Simulation summary

formula, symmetry, system, theory, remark, result, measured
SrTiGeO5, P21/c, free holes, r²SCAN+SOC, -, Seebeck coefficient at 300 K (doping 1e+18 per cm³) 732 μV/K; Seebeck coefficient at 300 K (doping 1e+19 per cm³) 534 μV/K; Seebeck coefficient at 300 K (doping 1e+20 per cm³) 337 μV/K; Seebeck coefficient at 300 K (doping 1e+21 per cm³) 153 μV/K, -
MgLa2GeO6, R-3, +2% uniaxial strain along [11-20], DFT-PBEsol, -, calculated band gap 4.20 eV, -
YAlTeO6, P-31c, electrons, r²SCAN+SOC, -, Seebeck coefficient at 600 K (doping 1e+18 per cm³) -541 μV/K; Seebeck coefficient at 600 K (doping 1e+19 per cm³) -346 μV/K; Seebeck coefficient at 600 K (doping 1e+20 per cm³) -182 μV/K; Seebeck coefficient at 600 K (doping 1e+21 per cm³) -101 μV/K, -
bixbyite diindium trioxide, -, (N(O) + H(i)) complex, hybrid DFT (HSE06), -, net spin moment (charge +3) 1 μB; net spin moment (charge 0) 0 μB, -
InAl3Sb4, I-42m, +2% biaxial (100) strain at constant perpendicular cell length, DFT (r2SCAN), -, "energy relative to the unstrained cell 8.723 meV/atom; mean in-plane stress, positive in tension 2.175 GPa", -
HgCdOSe, Pca21, -, r²SCAN+SOC, "The undoped crystal's own electrons and holes change the coefficient by 10 μV/K or more up to 10²⁰ per cm³ at 300 K, up to 10²¹ at 600 K and up to 10²¹ at 900 K, and the second set's often at heavier doping and lower temperature too. Those values, of which some even have their sign reversed, hang on the overlap, and on giving electrons and holes the same relaxation time. r2SCAN can close a real gap. HSE06 gives these bands a gap of 0.16 eV", "undoped conductivity over relaxation time (a, 300 K) 2.7 ×10¹⁸ per Ω m s; undoped conductivity over relaxation time (a, 600 K) 4.6 ×10¹⁸ per Ω m s; undoped conductivity over relaxation time (a, 900 K) 6.9 ×10¹⁸ per Ω m s; undoped conductivity over relaxation time (b, 300 K) 1.8 ×10¹⁸ per Ω m s; undoped conductivity over relaxation time (b, 600 K) 3.7 ×10¹⁸ per Ω m s; undoped conductivity over relaxation time (b, 900 K) 6.1 ×10¹⁸ per Ω m s", -
Sr2SiS4, P21/m, (10-1) surface plane, r²SCAN+rVV10, -, surface energy 0.43 J/m2, -
BaNi2HfO6, P1, -, r²SCAN+U, the magnetic order is undecided, largest atomic moment 1.70 μB; magnetisation 0.05 T; lead of parallel spins over the best other order -34.5 meV per magnetic atom, -
WMoNi2, Pm, -, DFT (r2SCAN), -, unscreened plasma energy of free electrons 5.41 eV; least unscreened plasma energy over polarisations 3.88 eV; lowest plasmon 17.42 eV; sunlight absorbed by an opaque piece 36 %; daylight through a 10 nm film 14 %; width of hyperbolic range 0.00 eV, -
MnMoN2, Pbcm, -, DFT (r2SCAN), -, energy above hull 11 meV/atom; cohesive energy 5.24 eV/atom; density 7.39 g/cm³, -
amorphous La0.56Hf0.44O1.72, -, -, DFT (r2SCAN), a learned potential made the glass, static dielectric constant 22.233, -
CoPt3, Pm-3m, -, revPBE, -, isotropic shear modulus 86.8 GPa; isotropic Young's modulus 230 GPa; isotropic Poisson's ratio 0.325; elastic constant C11 305 GPa; elastic constant C12 175 GPa; elastic constant C13 175 GPa, "C11 297 GPa (L12 ordered (Cu3Au type), single crystal, 300 K, inelastic neutron scattering)"
HgSb2Se4, C2/m, -, r²SCAN+rVV10, -, formation energy -0.28 eV/atom, -
CaZnSn, F-43m, -, PET-MAD-S 1.6 (machine-learned potential), -, longitudinal speed of sound in a polycrystal 4.068 km/s; transverse speed of sound in a polycrystal 2.369 km/s; elastic Debye temperature 268.9 K, -
CH10AlFN2O6P2, Cmcm, "O(F) defect, host decomposition products as atomic reservoirs", r²SCAN+rVV10 with HSE06 band edges, further charges may be stable, formation energy with Fermi level in mid gap 2.36 eV, -
Hf3TiO8, P-1, "V(Hf)⁰ defect, 2i site at (0.22, 0.29, 0.48), Hf-rich conditions", DFT (r2SCAN), -, formation energy 15.03 eV, -
Sr2MgReO6, C2/m, -, DFT (r2SCAN), -, least plasma energy over polarisations 1.42 eV; ratio of the second-greatest to the greatest of the three principal plasma energies 0.88; share of sunlight that a flat surface absorbs 80 %; transmittance of daylight through a film 10 nm thick 95 %; plasmonic quality −ε1/ε2 at 633 nm 0.00; reflectance at 633 nm 12 %, -
m-lanthanum orthoniobate, -, V(Nb) defect, r²SCAN with HSE06 band edges, -, unpaired electrons (charge +3) 0.00; unpaired electrons (charge +2) 1; unpaired electrons (charge +1) 0.00; unpaired electrons (charge 0) 1; unpaired electrons (charge -1) 2; unpaired electrons (charge -5) 0.00, -
WFe3Ir4, C2/m, -, DFT (r2SCAN), -, magnetic moment 0.39 μB/atom, -
Mg3SbN, Pm-3m, -, DFT (r2SCAN), -, mean on site force constant (Mg) 98 N/m; mean on site force constant (Sb) 108 N/m; mean on site force constant (N) 159 N/m, -
Hg2SnI2, Cmmm, -, r²SCAN+rVV10, -, permittivity at 633 nm (ε1) 6.6; permittivity at 633 nm (ε2) 3.4, -
Ti4GeSiC2, P-6m2, -, hybrid DFT (HSE06), -, calculated band gap 0.00 eV, -
Ca2MgIrO6, C2/m, -, DFT (r2SCAN), -, volume 11.5 Å³/atom, -
C11H10F2O2, P-1, -, r²SCAN+rVV10, -, "electrons per atom (filled shells, C 2p) 2.7; band centre from the valence band top (filled shells, C 2p) -4.91 eV; electrons per atom (filled shells, H 1s) 0.7; band centre from the valence band top (filled shells, H 1s) -5.33 eV; electrons per atom (filled shells, O 2p) 4.6; band centre from the valence band top (filled shells, O 2p) -4.30 eV", -
FePt4CuGa2, P4/mmm, -, DFT (r2SCAN), -, formation energy -0.47 eV/atom, -
Bi2Sb4O8Se, P-1, -, hybrid DFT (HSE06), -, lowest optical phonon at the zone centre (negative if imaginary) 15.44 cm⁻¹, -
Ba5BiP2, I4/mcm, -, r²SCAN+rVV10, -, net spin moment (with spin-orbit coupling) 0.97 μB per formula unit, -
lithium calcium germanate (Li2CaGeO4), I-42m, V(Ca) defect, r²SCAN with HSE06 band edges, -, transition level above valence band (-1/-2) 1.89 eV; transition level below conduction band (-1/-2) 4.29 eV, -
Co2Pt, C2/m, -, DFT (r2SCAN), -, magnetic moment 1.46 μB/atom, -
SrCaAgP, F-43m, -, AM05, -, lowest optical phonon at the zone centre (negative if imaginary) 89.89 cm⁻¹, -
TaAl12, P63/m, (0001) surface plane, DFT (r2SCAN), -, adsorption energy of whole N2 in r2SCAN -0.96 eV, -
α-plumbous oxide, P4/nmm, O(i) defect, r²SCAN+rVV10 with HSE06 band edges, further charges may be stable, transition level above valence band (0/-2) 1.31 eV; transition level below conduction band (0/-2) 0.58 eV, -